First-principles data

r2SCAN+rVV10 with HSE06 band edges predicts that ZnWO₄ (010) (wolframite type) with an Au (111) overlayer has a φBn of 1.45 eV.
DFT (LDA) predicts that tetragonal Mg₂AlSn (I4/mmm) has a ΔEf of -0.08 eV per atom.
DFT (r2SCAN) predicts that monoclinic HfZrGa₂ (C2) has an atomic volume of 18.8 Å3/atom.
DFT (r2SCAN) gives a chemically disordered alloy of RhAl₀.₂₅Mn₀.₇₅ (Pm3̄m) a ΔEf of -0.62 eV per atom.
DFT (r2SCAN) predicts that Ag2AsS2 (Pc) has a 4d-projected electron count per Ag site in the occupied bands of 9.8, an occupied Ag 4d band center relative to the valence band maximum of -4.01 eV, a 4s-projected electron count per As site in the occupied bands of 1.7, an occupied As 4s band center relative to the valence band maximum of -11.21 eV, a 4p-projected electron count per As site in the occupied bands of 3.0 and a 3p-projected electron count per S site in the occupied bands of 4.7.
DFT-PBEsol predicts that Heusler TiCo₂Si has an atomic volume of 11.4 Å3/atom.
DFT (r2SCAN) gives hexagonal Sm₃Co₁₁B₄ (P6/mmm) (remark: 4f moments left out) a normalized volume derivative of the magnetic moment, (V/M)(dM/dV) of 1.36 and a B of 173 GPa.
DFT (r2SCAN) gives tetragonal CuZn₂AlSe₄ (I4̄) a modulus of rigidity (G) of 31 GPa and a Young modulus of 80 GPa.
DFT (r2SCAN) predicts that Hf6In2N (Fm-3m) has an incompressibility of 135 GPa.
DFT (r2SCAN) predicts that orthorhombic ScAgGa (Imm2) has an ε1 at 633 nm of -4.6 and an imaginary permittivity ε″ at 633 nm of 16.
r2SCAN+U predicts that monoclinic Sr₃Co₂NbO₉ (C2) (remark: has imaginary modes; may be too low, without LO-TO splitting) has a high-frequency edge of the phonon DOS of 848 1/cm.
DFT (r2SCAN) gives cubic ZrTiCoIr (F4̄3m) (remark: metallic, and in good metals electrons carry most of the heat) a bulk-to-shear modulus ratio of 2.71, a compressional wave velocity of 5.14 km/s, a shear wave velocity of 2.56 km/s, an average elastic wave velocity vm of 2.87 km/s, a Debye temperature θD of 340 K and a minimum lattice thermal conductivity κ_min of 0.90 W m-1 K-1.
DFT (r2SCAN) gives tetragonal CaMgAgSn₂ (I4̄m2) a calculated band gap in the presence of spin-orbit coupling of 0.00 eV.
DFT-PBEsol predicts that monoclinic Y₃Sc₂AlN₆ (C2/m) has a lowest zone-centre optic mode frequency (negative when imaginary) of -237.3 1/cm.
r2SCAN+rVV10 predicts that CeIBr (P63/mmc) has an average Ce Bader charge of 1.43 e, an average I Bader charge of -0.71 e and an average Br Bader charge of -0.72 e.
DFT (r2SCAN) predicts that Pb3Ni on amorphous HfO2 (remark: a learned potential made the glass; this method failed a lab check: effective work function on HfO₂) has a Φm,eff of 4.22 eV.
r2SCAN + spin-orbit coupling predicts that electrons in Sc(H2PO4)3 (R3c) (remark: The electrons are so heavy that they may hop rather than move in bands, which the calculation assumes) has a peak relaxation-time-normalized power factor at 300 K of 8.8 ×10¹⁰ W/(m K² s), a peak relaxation-time-normalized power factor at 600 K of 7.7 ×10¹⁰ W/(m K² s) and a peak relaxation-time-normalized power factor at 900 K of 7.2 ×10¹⁰ W/(m K² s).
an estimate of Ce³⁺'s light (PBEsol ΔSCF and a learned potential's force constants, scaled to measurement) gives rhombohedral Sr₃YScO₆ (R3̄c) an estimated Ce³⁺ 5d→4f emission energy of 1.80 eV.
rVV10 gives Fr4ZnP2 (R-3m) a lowest zone-centre optic mode frequency (negative when imaginary) of 27.57 1/cm.
r2SCAN+rVV10 predicts that MoTe₂ monolayer in contact with Y (0001) has a rigid work of separation of 1.760 J/m², an equilibrium interlayer distance deq of 2.647 Å, a work function Φ of the contact of 3.316 eV and a vacuum level shift on adding the 2D layer of 1.064 eV.
HSE06 fit to orders, Monte Carlo gives monoclinic platinum difluoride (PtF₂) (P2₁/c) (remark: classical, and 451 K with the quantum factor) a T_N (HSE06, fit to magnetic configurations) of 225 K.
DFT (r2SCAN) gives the WIr/GaN (0001) metal-semiconductor junction an interfacial energy per unit area (γ_int) of 2.46 J/m².
TM predicts that rhombohedral ZnInAsSe (R3m) ((0001) plane strained biaxially by +0.5%) (remark: doubtful: the cell isn't fully relaxed) has an atomic volume of 25.6 Å3/atom.
DFT (r2SCAN) gives rhombohedral La₂TeF₄ (R3̄m) (for T = 600 K) a 50% quantile of the κL-weighted phonon frequency distribution of 59 1/cm and a 90% quantile of the κL-weighted phonon frequency distribution of 150 1/cm.
DFT (r2SCAN) gives tetragonal Re₂B (I4/mcm) a mass density of 18.46 g/cc, an E_coh of 7.29 eV per atom and a density of states at the Fermi energy of 0.374 per eV per atom.
DFT (r2SCAN) predicts that monoclinic CoInTiS₃ (P2₁/m) has a me* along b of 0.90 m₀, a [101]-direction electron mass of 2.7 m₀ and an electron effective mass along a direction 15° from [101̄] of 10 m₀.
hybrid DFT (HSE06) gives orthorhombic Zn₃Se₂Te (Imm2) ((001) plane strained biaxially by +1.5%) a calculated electronic band gap of 2.07 eV.
DFT (r2SCAN) predicts that tetragonal YbCoIn₅ (P4/mmm) has a Co–In nearest-neighbor distance of 2.70 Å, a shortest In–In bond length of 2.90 Å and an Yb–In nearest-neighbor distance of 3.21 Å.
r2SCAN+rVV10 gives monoclinic Cs₂Y₂US₆ (C2/m) an E above hull of 0.0 meV per atom, an E_coh of 5.24 eV per atom, a mass density of 4.23 g/cc and an energy of formation including the spin-orbit interaction of -2.083 eV per atom.
r2SCAN+rVV10 predicts that orthorhombic Sr₃Rh₂Sb₃ (Cmcm) has an optical absorption per unit volume of a small spherical particle in water between 400 and 700 nm of 22 μm²/μm³ and an optical absorption per unit volume of a small spherical particle in water between 700 and 1350 nm of 8.9 μm²/μm³.
DFT (r2SCAN) gives monoclinic KVP₂S₇ (C2) an E above hull of 0.0 meV per atom, an E_coh of 3.75 eV per atom and a mass density of 2.34 g/cc.
hybrid DFT (HSE06) gives tetragonal CsAl₂TaO₆ (I4₁/a) an atomic volume of 19.1 Å3/atom.